Calculated properties

dinickel nitride (Ni2N) (space group P4_2/mnm, tetragonal) was studied in DFT (PBEsol), where its volume per atom equals 9 Å3/atom. Within DFT (r2SCAN), CdAlSiN3 (space group P2_1, monoclinic) is found to have a volume per atom of 11 Å3/atom. Sc6O (space group P-31m) (at 1.5 GPa) was studied in DFT (r2SCAN), where its volume per atom equals 21 Å3/atom. Within DFT (r2SCAN), Ag3TeSeS2F (space group Cm, monoclinic) is found to have a volume per atom of 24 Å3/atom. LiAu2Tl (space group Cmcm, orthorhombic) was studied in DFT (r2SCAN), where its volume per atom equals 21 Å3/atom. ScTeH (space group P-6m2, hexagonal) was studied in PET-OMat-S (machine-learned potential), where its volume per atom equals 17 Å3/atom. Within SevenNet-l3i5 (machine-learned potential), Sr3Sc2O6 (space group I4/mmm, tetragonal) is found to have a volume per atom of 15 Å3/atom. Within DFT (r2SCAN), ScIn2N3 (space group P-3m1, trigonal) (-0.5% equibiaxial strain in (0001)) is found to have a volume per atom of 12 Å3/atom. Within DFT (r2SCAN), Rh6Pd5 (space group P-1, triclinic) is found to have a volume per atom of 14 Å3/atom. Within r2SCAN+rVV10, Tl3La2PmS6 (space group C2/m, monoclinic) is found to have a volume per atom of 28 Å3/atom. Mg7In8MoF40 (space group P-1, triclinic) was studied in r2SCAN0, where its volume per atom equals 13 Å3/atom. Within r2SCAN+U, HfVSi2O7 (space group C2) is found to have a volume per atom of 12 Å3/atom. Within DFT (LDA), LiCa2Os3 (space group P6_3/mmc, hexagonal) is found to have a volume per atom of 17 Å3/atom. Within DFT (r2SCAN), Sc2TeSe2 (space group Immm, orthorhombic) is found to have a volume per atom of 27 Å3/atom. CaMnRuP2 (space group F222, orthorhombic) was studied in PET-OMat-S (machine-learned potential), where its volume per atom equals 16 Å3/atom. TaMo5 (space group Cmmm, orthorhombic) was studied in PET-OMat-S (machine-learned potential), where its volume per atom equals 16 Å3/atom. Within SevenNet-0 (machine-learned potential), rock-salt niobium carbide is found to have a volume per atom of 11 Å3/atom. In experiments on it, the volume is 11.16 Å³/atom (diffraction). Cu2Bi2HfO4SeS (space group Cmcm, orthorhombic) was studied in DFT (r2SCAN), where its volume per atom equals 15 Å3/atom. Within DFT (r2SCAN), Ti2Fe2Co2SnGe (space group P-4m2, tetragonal) is found to have a volume per atom of 13 Å3/atom. rock-salt titanium carbide was studied in MS-B86bl, where its volume per atom equals 10 Å3/atom. When it is measured, the volume is 10.13 Å³/atom (diffraction). KAu2AsS4 (space group I222, orthorhombic) was studied in r2SCAN+rVV10, where its volume per atom equals 25 Å3/atom. ordered Mg0.5Zn0.5Se (space group P3m1, trigonal) was studied in DFT (r2SCAN), where its volume per atom equals 24 Å3/atom. Within DFT (r2SCAN), Ca5Si2N6 (space group C2/m, monoclinic) is found to have a volume per atom of 14 Å3/atom. Experiment gives Ca5Si2N6 (C2/m) a volume of 14.34 Å³/atom (293 K, diffraction). Ta2Ge (space group Pnma, orthorhombic) was studied in DFT (r2SCAN), where its volume per atom equals 17 Å3/atom.